{"formula": "La5Ru2Ge", "sg": "I4/mcm", "xc": "DFT (r2SCAN)", "(ρλ)_max (worst transport axis) [×10⁻¹⁶ Ω m²]": 25.2}
{"formula": "LaAgOSe", "sg": "P4/nmm", "xc": "DFT-LDA", "orientationally averaged effective hole mass (harmonic average) [m_e]": 0.440, "arithmetic mean of the Voigt and Reuss shear moduli [GPa]": 41.14, "Hill-averaged Young's modulus [GPa]": 106.3, "elastic stiffness coefficient c11 [GPa]": 166.6, "elastic stiffness coefficient c12 [GPa]": 63.03}
{"formula": "TbNiGa2", "sg": "Cmcm", "xc": "DFT (r2SCAN)", "square root of the per-axis mean-square displacement (MSD) of Tb at 298 K [angstrom]": 0.080, "square root of the per-axis mean-square displacement (MSD) of Ni at 298 K [angstrom]": 0.081, "square root of the per-axis mean-square displacement (MSD) of Ga at 298 K [angstrom]": 0.086}
{"formula": "Cd4ZnS5", "sg": "R3m", "case": "under biaxial strain of +0.8% in the (0001) plane", "xc": "PET-MAD-S 1.6 (machine-learned potential)", "cell volume per atom [Å^3/atom]": 24.4}
{"formula": "cobalt monogermanide", "sg": "P6_3/mmc", "xc": "DFT (r2SCAN)", "average Bader volume of Co [Å³]": 11.9, "average Bader volume of Ge [Å³]": 14.8}
{"formula": "amorphous 56.1Al2O3–22.8GeO2–14.6SiO2–6.5B2O3 (mol%)", "xc": "r2SCAN+rVV10", "remark": "a learned potential made the glass", "vibrational specific heat (harmonic, T = 100 K) [J/(g K)]": 0.224, "vibrational specific heat (harmonic, T = 150 K) [J/(g K)]": 0.379, "vibrational specific heat (harmonic, T = 200 K) [J/(g K)]": 0.514, "vibrational specific heat (harmonic, T = 250 K) [J/(g K)]": 0.626, "vibrational specific heat (harmonic, T = 300 K) [J/(g K)]": 0.716, "vibrational specific heat (harmonic, T = 400 K) [J/(g K)]": 0.843}
{"formula": "Cu3Sn", "sg": "Pm-3m", "case": "(111) slab, 8.8 Å thick film", "xc": "DFT (PBEsol)", "workfunction [eV]": 4.67}
{"formula": "orthorhombic magnesium germanium nitride", "sg": "Pna2_1", "case": "Li_Mg", "xc": "r2SCAN with HSE06 band edges", "remark": "further charges may be stable", "full width at half maximum of the emission band at 300 K for electron capture at charge 0 [eV]": 0.55}
{"formula": "Mo3Ge2", "sg": "P63/mmc", "xc": "DFT (r2SCAN)", "crystal density [g/cc]": 9.16, "energy above the lowest-energy combination of other phases [meV atom⁻¹]": 228, "cohesive energy [eV per atom]": 4.85, "DOS at the Fermi level [per eV per atom]": 0.68}
{"formula": "Nb3W(PO4)6", "sg": "R3", "xc": "r2SCAN+U shifted to the HSE06 gap", "long-wavelength limit of the optical refractive index n_∞": 2.05, "ion-clamped dielectric constant": 4.19, "589 nm refractive index": 1.87, "optical anisotropy Δn in the long-wavelength limit": 0.011, "birefringence Δn at 589 nm": 0.029, "threshold energy for direct absorption of 1 per micrometer [eV]": 0.80}
{"formula": "BiRhIrO6", "sg": "P4_2nm", "xc": "DFT (r2SCAN)", "largest spin magnetic moment in an atom-centered sphere [μ_B]": 0.45, "mean spin-splitting energy over the uppermost 1 eV of the occupied bands [eV]": 0.040, "average spin splitting in the lowest 1 eV of unoccupied states [eV]": 0.023, "maximal spin polarization P of the charge current [%]": 9, "energy difference E_non-AM − E_AM between the most stable non-altermagnetic and altermagnetic orders [meV per magnetic atom]": -2.5}
{"formula": "dolomite-type MgSn(BO3)2", "measured": "volume 9.55 Å³/atom (diffraction)", "xc": "DFT (r2SCAN)", "cell volume per atom [Å^3/atom]": 9.6}